First-principles data

TiTeSe (space group P3m1) by r2SCAN meta-GGA => V/N 26.0 Å3/atom
CsI3Mg (space group Pm-3m) by r2SCAN meta-GGA => V/N 40.5 Å3/atom
rock salt NSc, -1% strain applied along the [001] axis by DFT (PBE) => V/N 11.4 Å3/atom; vs observed: unstrained NSc (Fm-3m): volume 10.94 Å³/atom (diffraction)
ZrSiO4 (space group F-43m) by SevenNet-l3i5+D3(BJ) (machine-learned potential) => V/N 23.9 Å3/atom; vs observed: ZrSiO4 (I41/amd): volume 10.99 Å³/atom (diffraction)
BaK4S8V2 (space group Ibam) by r2SCAN+rVV10 => V/N 26.8 Å3/atom; vs observed: volume 27.10 Å³/atom (153 K, diffraction)
KO2Y (space group R-3m) by PET-MAD-S 1.6 (machine-learned potential) => V/N 16.1 Å3/atom
B2NbNi2Ta (space group Pmc21) by DFT (PBE) => V/N 11.1 Å3/atom
fluorite-type NbH2 (space group Fm-3m) by DFT (PBEsol) => V/N 7.7 Å3/atom; vs observed: volume 7.92 Å³/atom (diffraction)
Li3NbO4 (space group P-43m) by HSE06 hybrid DFT => V/N 11.3 Å3/atom; vs observed: Li3NbO4 (C2/m): volume 9.48 Å³/atom (300 K, diffraction)
PtS (space group P42/mmc), (001) biaxial strain, ε = -4.5% by DFT (PBEsol) => V/N 17.4 Å3/atom; vs observed: unstrained PtS (P42/mmc): volume 18.36 Å³/atom (diffraction)
GaNbRhRu (space group P4mm) by DFT (PBEsol) => V/N 14.4 Å3/atom
Al2As2InSb (space group I-4m2) by rSCAN => V/N 26.7 Å3/atom
CaCuLi6Mg2 (space group R-3m) by r2SCAN meta-GGA => V/N 21.3 Å3/atom
GaInO3 (space group R3m) by HSE06 hybrid DFT => V/N 11.5 Å3/atom; vs observed: GaInO3 (P63/mmc): volume 11.42 Å³/atom (diffraction)
KNa3BaP2 (space group R3m) by r2SCAN+rVV10 => V/N 27.0 Å3/atom
MnH3P2O8 (space group P-1) by r2SCAN+U+rVV10 => V/N 11.1 Å3/atom
HfSSe (space group P3m1) by r2SCAN meta-GGA => V/N 25.1 Å3/atom
Li2AuP (space group Cmcm) by DFT (PBE) => V/N 17.0 Å3/atom
Co3Fe2Cl12 (space group P-31m) by r2SCAN+U => V/N 23.5 Å3/atom
CN2Ti2V (space group I4mm) by DFT (PBEsol) => V/N 9.2 Å3/atom
ordered Na0.75Li0.25H (space group Pm-3m) by DFT (PBE) => V/N 12.8 Å3/atom
In (space group I4/mmm) by DFT (PBEsol) => V/N 25.6 Å3/atom; vs observed: volume 26.14 Å³/atom (diffraction)
Br4CuFe (space group P-42c) by HSE06 hybrid DFT => V/N 36.0 Å3/atom
CaGeLi2O4 (space group I-42m) by DFT (PBE) => V/N 11.4 Å3/atom; vs observed: volume 10.89 Å³/atom (diffraction)
Ti2AlB2 (space group P-6m2) by r2SCAN meta-GGA => V/N 12.0 Å3/atom
3C-CSi, -1% strain applied along the [110] axis by GFN1-xTB (tight binding) => V/N 11.2 Å3/atom; vs observed: unstrained CSi (F-43m): volume 10.35 Å³/atom (diffraction)
C6Ca (space group Cmcm) by r2SCAN meta-GGA => V/N 11.4 Å3/atom
Br4CsMn (space group P4/mbm) by r2SCAN+U+rVV10 => V/N 36.1 Å3/atom
Ga4Rb4Sn19 (space group P-43n) by r2SCAN+rVV10 => V/N 32.1 Å3/atom
HfPV (space group I4/mmm) by DFT (PBEsol) => V/N 14.7 Å3/atom
Mg2Sn (space group P-62m) by r2SCAN meta-GGA => V/N 23.7 Å3/atom; vs observed: Mg2Sn (Fm-3m): volume 25.73 Å³/atom (diffraction)
ordered In0.5Al0.5P (space group P-4m2), (100) biaxial strain, ε = +0.8% by GFN1-xTB (tight binding) => V/N 24.0 Å3/atom